First-principles data

PBEsol, quasi-harmonic to first order, at constant pressure, with the electrons' part, if any run on Zr₅SiBi₃ (space group P6₃/mcm) finished: constant-pressure heat capacity at 300 K calculated with PBEsol = 219.6 J/(mol K)
PBEsol, harmonic run on lutetium oxide chloride (LuOCl) (space group P4/nmm) finished: PBEsol first phonon gap edge ratio (upper/lower, 1 if gapless) = 1.48, harmonic ZPVE at the GGA-PBEsol level = 46.6 meV atom⁻¹, S_vib (298 K, PBEsol) = 84.9 J/(mol K)
PBEsol, quasi-harmonic to first order, at constant pressure run on Ho₂BeO₃(CO₃) (space group R32) finished: constant-pressure heat capacity at 300 K calculated with PBEsol = 169 J/(mol K)
PBEsol run on B1 potassium fluoride (KF) finished: Gruneisen gamma at 300 K = 1.579, isobaric heat capacity at 300 K = 49.36 J/(mol K), S at 298.15 K = 66.24 J/(mol K); vs experiment: Grüneisen parameter 1.45 (298.15 K, thermodynamic), heat capacity 49.04 J/(mol K) (298 K), standard entropy 66.57 J/(mol K) (298 K)
PBE run on molybdenum (Mo) (space group Im3̄m) finished: average linear thermal expansion coefficient at 300 K = 5.464 10⁻⁶/K, Gruneisen gamma at 300 K = 1.704, isobaric heat capacity at 300 K = 23.92 J/(mol K), S at 298.15 K = 29.54 J/(mol K); vs experiment: linear thermal expansion coefficient 5 10⁻⁶/K (at STP), Grüneisen parameter 1.45 (295 K, from tabulated expansion), heat capacity 24.1 J/(mol K), standard entropy 6.83 cal/(mol K) (298 K, low-temperature calorimetry)
PBEsol run on ordered Sc₀.₅Al₀.₅N (space group R3̄m) finished: softest optical mode frequency at q = 0 (negative if unstable) = 217.2 cm-1, average linear thermal expansion coefficient at 300 K = 7.678 10⁻⁶/K, α_⊥c(300 K) = 7.505 10⁻⁶/K, linear thermal expansivity along c at 300 K = 8.026 10⁻⁶/K, Gruneisen gamma at 300 K = 1.769, isobaric heat capacity at 300 K = 36.08 J/(mol K)
a learned potential, harmonic, on a structure that the potential relaxed and DFT didn't run on CsLiHgCl₄ (space group I4̄) finished: edge ratio ν_high/ν_low of the lowest-lying vibrational band gap predicted by an ML potential (1 for a gapless spectrum) = 1.15, E_ZP (ML potential) = 26.7 meV atom⁻¹, vibrational entropy at 298 K by a learned potential = 299.6 J/(mol K)
PBEsol+DMFT at 600 K with a fixed double counting run on NaCo₂S₂ (space group P3̄m1), double counting: fixed, kelvin: 600 finished: minimum of the magnetic-ion character at the VBM and at the CBM (DMFT, 0 if gapless or if the gap is set by a wide band) = 0.0 %, electronic heat capacity coefficient by DMFT = 29.0 mJ/(mol K²)
PBEsol run on hexagonal hafnium diboride (HfB2), 2.5 GPa finished: S at 298.15 K = 41.19 J/(mol K); vs experiment: HfB2 (P6/mmm) at ambient pressure: standard entropy 10.2 cal/(mol K) (298 K)
PBEsol run on Cd₂ZnSe₃ (space group I4̄m2) finished: softest optical mode frequency at q = 0 (negative if unstable) = 41.37 cm-1, average linear thermal expansion coefficient at 300 K = 5.270 10⁻⁶/K, Gruneisen gamma at 300 K = 0.581, isobaric heat capacity at 300 K = 144.06 J/(mol K), S at 298.15 K = 245.46 J/(mol K)
PET-OMAD-S (machine-learned potential) run on fergusonite LaNbO4 (space group C2/c) finished: average linear thermal expansion coefficient at 300 K = 6.994 10⁻⁶/K, Gruneisen gamma at 300 K = 1.020, isobaric heat capacity at 300 K = 120.90 J/(mol K), S at 298.15 K = 137.58 J/(mol K); vs experiment: linear thermal expansion coefficient 16 10⁻⁶/K (polycrystal, 100% dense, 323 to 773 K, dilatometry)
PBEsol run on fcc metallic silver (Ag) finished: average linear thermal expansion coefficient at 300 K = 16.82 10⁻⁶/K, Gruneisen gamma at 300 K = 2.453, isobaric heat capacity at 300 K = 25.34 J/(mol K), S at 298.15 K = 41.42 J/(mol K); vs experiment: linear thermal expansion coefficient 19 10⁻⁶/K (at STP), Grüneisen parameter 2.4 (close-packed), heat capacity 25.2 J/(mol K) (293 K, purest), standard entropy 42.712 J/(mol K) (298 K)
PET-MAD, harmonic (on a structure that the potential relaxed and DFT didn't) run on Na4LiF5 (space group R-3m), element: Li finished: edge ratio ν_high/ν_low of the lowest-lying vibrational band gap predicted by an ML potential (1 for a gapless spectrum) = 1, E_ZP (ML potential) = 45.4 meV atom⁻¹, vibrational entropy at 298 K by a learned potential = 240 J/(mol K), constant-volume heat capacity C_V at 298 K (MLIP, harmonic approximation) = 221 J/(mol K), Li phonon band center (MLIP) = 270 cm-1, one-dimensional root-mean-square displacement of lithium at 298 K (MLIP) = 0.177 Å
r2SCAN, quasi-harmonic to first order, at constant pressure run on LuScPtZn (space group P4/nmm) finished: r2SCAN-calculated heat capacity Cp at 300 K = 100.0 J/(mol K)
PET-OMAD-S (machine-learned potential) run on chalcopyrite copper gallium ditelluride (CuGaTe2) (space group I4̄2d) finished: average linear thermal expansion coefficient at 300 K = 8.459 10⁻⁶/K, Gruneisen gamma at 300 K = 0.912, isobaric heat capacity at 300 K = 96.60 J/(mol K), S at 298.15 K = 164.08 J/(mol K); vs experiment: linear thermal expansion coefficient 6.9 10⁻⁶/K
a learned potential, quasi-harmonic to first order, at constant pressure, on a structure that the potential relaxed and DFT didn't run on Pd2Al (space group Pnma) finished: C_p at 300 K (MLIP) = 70.8 J/(mol K)
PBEsol+DMFT at 600 K run on CaPd3V4O12 (space group Im-3) finished: minimum of the magnetic-ion character at the VBM and at the CBM (DMFT, 0 if gapless or if the gap is set by a wide band) = 0.0 %, electronic heat capacity coefficient by DMFT = 56 mJ/(mol K²)
PBEsol run on TlBiS2 (space group R-3m) finished: softest optical mode frequency at q = 0 (negative if unstable) = 43.11 cm-1, average linear thermal expansion coefficient at 300 K = 19.29 10⁻⁶/K, Gruneisen gamma at 300 K = 1.802, isobaric heat capacity at 300 K = 99.32 J/(mol K), S at 298.15 K = 178.92 J/(mol K)
PET-OMAD-S (machine-learned potential) run on B2 ScCd (space group Pm-3m) finished: average linear thermal expansion coefficient at 300 K = 13.97 10⁻⁶/K, Gruneisen gamma at 300 K = 1.549, isobaric heat capacity at 300 K = 49.00 J/(mol K), S at 298.15 K = 79.50 J/(mol K)
PBEsol run on SrGaSnH (space group P3m1) finished: softest optical mode frequency at q = 0 (negative if unstable) = 107.3 cm-1, average linear thermal expansion coefficient at 300 K = 15.54 10⁻⁶/K, α_⊥c(300 K) = 12.23 10⁻⁶/K, linear thermal expansivity along c at 300 K = 22.16 10⁻⁶/K, Gruneisen gamma at 300 K = 1.220, isobaric heat capacity at 300 K = 81.28 J/(mol K)
PBEsol run on Ca₂Bi (space group I4/mmm) finished: S at 298.15 K = 127.17 J/(mol K)
PBEsol run on LiF (space group Fm-3m) finished: average linear thermal expansion coefficient at 300 K = 30.93 10⁻⁶/K, Gruneisen gamma at 300 K = 1.658, isobaric heat capacity at 300 K = 42.14 J/(mol K), S at 298.15 K = 34.98 J/(mol K); vs experiment: linear thermal expansion coefficient 37 10⁻⁶/K (273 to 373 K), Grüneisen parameter 1.6 (298 K, thermodynamic Grüneisen parameter), heat capacity 41.6 J/(mol K) (298.15 K, evaluated compilation), standard entropy 35.65 J/(mol K) (rock-salt, 298 K)
r2SCAN, harmonic, at constant volume run on orthorhombic calcium difluoride (CaF2) finished: C_v (r2SCAN, harmonic, T = 298 K) = 65.1 J/(mol K); vs experiment: CaF2 (Fm-3m): heat capacity 66.6 J/(mol K) (Kodak Irtran 3)
PET-OMat, quasi-harmonic to first order, at constant pressure, on a structure that the potential relaxed and DFT didn't run on Nd₃MgO (space group Pm3̄m) finished: C_p at 300 K (MLIP) = 119.5 J/(mol K)
PET-OMAD-S (machine-learned potential) run on ordered Ta₀.₇₅Nb₀.₂₅P (space group C2) finished: average linear thermal expansion coefficient at 300 K = 6.117 10⁻⁶/K, Gruneisen gamma at 300 K = 1.529, isobaric heat capacity at 300 K = 43.66 J/(mol K), S at 298.15 K = 49.16 J/(mol K)
PBEsol, harmonic run on LiSn3 (space group F-43m), element: Li finished: PBEsol first phonon gap edge ratio (upper/lower, 1 if gapless) = 1.11, harmonic ZPVE at the GGA-PBEsol level = 26.3 meV atom⁻¹, S_vib (298 K, PBEsol) = 163.2 J/(mol K), average Li vibrational frequency (PBEsol) = 252 cm-1, mean force constant of Li (PBEsol) = 30 N/m, single-axis r.m.s. vibration amplitude of lithium at 0 K calculated with the PBEsol functional = 0.1062 Å
harmonic phonons (r2SCAN+U, with PBEsol+U's Born charges) run on Li₇Cr₂O₆F₃ (space group C2/m) finished: lattice vibrational entropy at 298 K from r²SCAN+U harmonic phonons = 275 J/(mol K), min ω_ph(q) over cell-doubling q (r2SCAN+U, < 0 if imaginary) = 43 cm-1, ratio of upper to lower edge of the lowest phonon band gap (r2SCAN+U, 1 if no gap) = 1, highest Γ-point phonon frequency without LO-TO splitting (r2SCAN+U) = 735 cm-1, largest imaginary phonon frequency (r2SCAN+U, reported as negative, 0 if none) = 0 cm-1, lowest q = 0 optical phonon wavenumber at the r2SCAN+U level (negative for an unstable mode) = 81 cm-1
r2SCAN, quasi-harmonic to first order, at constant pressure, with the electrons' part, if any run on B-divanadium pentoxide (V2O5) (space group C2/c) finished: r2SCAN-calculated heat capacity Cp at 300 K = 124.6 J/(mol K); vs experiment: V2O5 (Pmmn): heat capacity 127.7 J/(mol K) (298 K)
PET-MAD, harmonic (on a structure that the potential relaxed and DFT didn't) run on Rb2C6I (space group P-3m1) finished: edge ratio ν_high/ν_low of the lowest-lying vibrational band gap predicted by an ML potential (1 for a gapless spectrum) = 1, E_ZP (ML potential) = 95.3 meV atom⁻¹, vibrational entropy at 298 K by a learned potential = 209.7 J/(mol K), constant-volume heat capacity C_V at 298 K (MLIP, harmonic approximation) = 139.5 J/(mol K)
a learned potential, harmonic, on a structure that the potential relaxed and DFT didn't run on Na₃VSe₂S₂ (space group Cc) finished: edge ratio ν_high/ν_low of the lowest-lying vibrational band gap predicted by an ML potential (1 for a gapless spectrum) = 1.4, E_ZP (ML potential) = 31.7 meV atom⁻¹, vibrational entropy at 298 K by a learned potential = 286.4 J/(mol K)
PBEsol run on mercury(II) sulfide (HgS) (space group P6₃mc) finished: S at 298.15 K = 87.80 J/(mol K); vs experiment: HgS (phase not stated): standard entropy 82.4 J/(mol K) (298 K)
PBEsol run on rock salt yttrium(III) nitride (YN) (space group Fm3̄m) finished: average linear thermal expansion coefficient at 300 K = 8.241 10⁻⁶/K, Gruneisen gamma at 300 K = 1.754, isobaric heat capacity at 300 K = 42.10 J/(mol K), S at 298.15 K = 42.08 J/(mol K); vs experiment: heat capacity 39.3 J/(mol K) (298 K), standard entropy 37.67 J/(mol K) (298 K)